compound; space group; case; functional; result; experiment
Sb2Se3 (0001) surface; R-3c; terminated by Sb over 3 Se, from the bulk band edges; HSE06 hybrid DFT; surface ionization energy 3.98 eV; Sb2Se3 (orthorhombic, Pbnm setting, Pnma): surface ionisation energy = 5.13 eV ((100) face, XPS valence band edge and secondary electron cut-off)
Al2Pt2AgLa; Cccm; -; PET-OMAD-S (machine-learned potential); formation enthalpy -0.82 eV atom⁻¹; -